First-principles data

| formula | symmetry | functional | calculated electronic band gap [eV] | experimental value |
|---|---|---|---|---|
| HgIn$_{2}$Se$_{4}$ | I$\bar{4}$ | HSE06 | 1.46 | band gap = 1.45 eV |